Simulation summary

Q: What does r²SCAN+rVV10 give for HgBaKS2F (Pmmn)?
A: The modulus of rigidity (G) is 21 GPa and the tensile modulus is 55 GPa.

Task: estimate the DFT-HSE06 result for a neutral yttrium vacancy (site 2 of 3) in Y5CS5 (P-1) (33-atom cell).
Answer: density of states N(E) averaged over approximately EF ± 0.4 eV 0.002 states/eV per atom

Q: What does DFT-r2SCAN give for Ga2Pd7Hf (I4/mmm)?
A: The Re(ε) at 633 nm is 3.1 and the absorptive part ε2 of the complex permittivity for 633 nm light is 31.

Q: What does DFT-r2SCAN give for Zr3SiO (Cmcm)?
A: The magnetic moment is 0.00 Bohr magnetons per atom.

Q: What does DFT-r2SCAN give for SmPd5Cu4 (Cmmm) (remark: 4f moments left out)?
A: The magnetic moment is 0.00 Bohr magnetons per atom.

Q: What does DFT-r2SCAN give for Al5PtNi4 (P4/mmm)?
A: The mean atomic volume is 12.3 Å³ per atom.

Q: What does r²SCAN+rVV10 give for Cu2ZnSiS4(010) [Pmn2_1]/BaHCl(001) [P4/nmm]?
A: The work of separation W_sep is 0.282 J m⁻², the shortest interatomic distance across the interface is 2.45 angstrom and the interface dipole potential is 0.138 eV.

Q: What does PBEsol+DMFT give for Zn2RuY (I4/mmm)?
A: The largest paramagnetic-state d-shell local moment at long times is 0.095 μ_B, the largest instantaneous d-shell magnetic moment is 1.417 μ_B and the ratio of the quasiparticle effective mass to the band mass is 1.111.

Task: estimate the DFT-r2SCAN result for CoRh2Sb (I4/mmm).
Answer: magnetic moment 0.55 Bohr magnetons per atom
As measured, it has a saturation moment per atom of 0.65 μB (tetragonal D0_22 Heusler, single crystal, 2 K, magnetometry).

Q: What does DFT (LDA) give for AgAuTi2 (Pmm2) (remark: doubtful: it includes the strain energy of another functional's geometry)?
A: The energy relative to the Pmma phase is 109.8 meV per atom.

Q: What does r²SCAN+rVV10 give for a-Si37Te40Se23 (remark: a learned potential made the glass)?
A: The density is 3.96 g/cm³.

Task: estimate the DFT-r2SCAN result for CdSrAsH (P6_3mc) (at 300 K).
Answer: frequency at 50% cumulative lattice thermal conductivity for 100 nm grains 59 1/cm and frequency at 90% cumulative lattice thermal conductivity for 100 nm grains 111 1/cm

Task: estimate the DFT-r2SCAN result for AgSn4P6O24 (P-1).
Answer: average phonon frequency of the Ag atoms 104 1/cm, average phonon frequency of the Sn atoms 208 1/cm, average phonon frequency of the P atoms 642 1/cm and average phonon frequency of the O atoms 512 1/cm

Q: What does DFT-r2SCAN give for Ga4Au4Ag3 (P-1)?
A: The width of the hyperbolic region is 0.00 eV and the mean imaginary dielectric constant ε₂ due to interband transitions at wavelengths of 800 to 2500 nm is 61.

Task: estimate the DFT-r2SCAN result for Mo2ScBi3O12 (C2/c).
Answer: dimensionless Fröhlich coupling strength for electrons 6.17, Fröhlich α (holes) 3.93, hole polaron binding energy 200 meV and average energy of the polar longitudinal-optic modes 48 meV

Q: What does r²SCAN with HSE06 band edges give for a nitrogen-for-sulfur substitution in GaAgGeS4 (I-4) (in the growth that favours it most)?
A: The formation energy at the VBM for charge state +2 is 2.94 eV, the formation energy at the VBM for charge state 0 is 2.98 eV and the formation energy at the VBM for charge state -1 is 4.05 eV.

Task: estimate the DFT-PBEsol result for the (100) surface of KH2NiPO5 (Pmn21) (11.0 Å film).
Answer: conduction band minimum below the vacuum level 4.02 eV

Q: What does DFT-r2SCAN give for Fe6Hf5Sc (Immm)?
A: The N_3d(EF) of Sc in states/(eV·Sc atom) is 0.059, the N_5d(EF) of Hf in states/(eV·Hf atom) is 0.081 and the N_3d(EF) of Fe in states/(eV·Fe atom) is 0.17.

Task: estimate the DFT-r2SCAN result for Li6Si2O7 (P-42_1m).
Answer: rms thermal displacement of Li atoms parallel to c at 298 K 0.126 angstrom, 298 K rms displacement ⟨u_⊥c²⟩^(1/2) of lithium atoms 0.108 angstrom, rms thermal displacement of Si atoms parallel to c at 298 K 0.066 angstrom, 298 K rms displacement ⟨u_⊥c²⟩^(1/2) of silicon atoms 0.065 angstrom, rms thermal displacement of O atoms parallel to c at 298 K 0.089 angstrom and 298 K rms displacement ⟨u_⊥c²⟩^(1/2) of oxygen atoms 0.096 angstrom

Task: estimate the DFT-HSE06 result for TlMg4Mn6O15 (R32).
Answer: calculated energy gap 2.28 eV

Task: estimate the DFT-r2SCAN result for the (201) SnNiDy surface (Pnma) (no spin).
Answer: WF 3.58 eV

Q: What does r²SCAN+rVV10 give for Cs9GaO4 (I4/mcm)?
A: The d(log moment)/d(log volume) is -0.17 and the bulk modulus is 4.0 GPa.

Task: estimate the DFT-r2SCAN result for CuAu5Ge (C2/c).
Answer: distance between the nearest copper and germanium atoms 2.47 angstrom and distance between the nearest gold and germanium atoms 2.59 angstrom

Q: What does DFT-r2SCAN give for ZrRhZnIn (F-43m)?
A: The ratio of absorption cross-section to particle volume for a small sphere suspended in water at wavelengths of 400 to 700 nm is 11 μm²/μm³ and the ratio of absorption cross-section to particle volume for a small sphere suspended in water at wavelengths of 700 to 1350 nm is 2.8 μm²/μm³.

Q: What does r²SCAN+rVV10 give for Ba12PtAu5 (C2/m)?
A: The magnetic moment is 0.06 Bohr magnetons per atom.

Task: estimate the DFT-PBEsol result for RhSc2Mg (P4/mmm).
Answer: lowest optical phonon frequency at Γ (imaginary shown as negative) 128.3 1/cm

Task: estimate the rev-vdW-DF2 result for Sb2SSeTe (C2/m).
Answer: unit cell dimension a 19.54 angstrom, lattice parameter b 4.091 angstrom, c 7.082 angstrom, density 5.688 g/cm³, mean NN distance 2.858 angstrom and interaxial angle β in the conventional cell 95.96 degrees

Q: What does r²SCAN+rVV10 give for Ga2PbI2Br2 (C2/m)?
A: The hole effective mass at 3° from the c axis is 0.63 mₑ, the hole effective mass along b is 0.87 mₑ and the mh at 3° to the (100) plane normal is 1.5 mₑ.

Q: What does r²SCAN+rVV10 give for Tl2DyBiSe4 (P2/m)?
A: The electron effective mass at 3° from [101] is 0.15 mₑ, the electron effective mass along b is 0.20 mₑ and the electron effective mass at 9° from [10−1] is 0.82 mₑ.

Q: What does r²SCAN+rVV10 give for Sn4MgSe5 (R-3m)?
A: The C11 is 93.6 GPa, the C12 is 34.3 GPa, the C13 is 44.7 GPa, the C33 is 86.4 GPa, the C44 is 44.9 GPa and the C14 is 14.8 GPa.

Task: estimate the DFT-HSE06 result for Cu5AgNi2 (Pmm2) (-3% uniaxial strain along [100]).
Answer: calculated energy gap 0.00 eV

Q: What does DFT-r2SCAN give for Ga3Zn2Ca3 (Cmcm)?
A: The C44 is 28.7 GPa, the C55 is 41.0 GPa and the C66 is 35.5 GPa.